## NiAs-type platinum monobismuthide
LDA results
volume: 22.4 Å³/atom
experiment: volume 22.13 Å³/atom (diffraction)

## cubic rhenium trioxide in Pm-3m
PBE results
volume: 13.5 Å³/atom
experiment: volume 13.02 Å³/atom (diffraction)

## chalcopyrite zinc silicon phosphide in I-42d
r²SCANh results
volume: 18.9 Å³/atom

## Ba1 In2 Pb2 in I4/mmm
PBEsol results
volume: 32.8 Å³/atom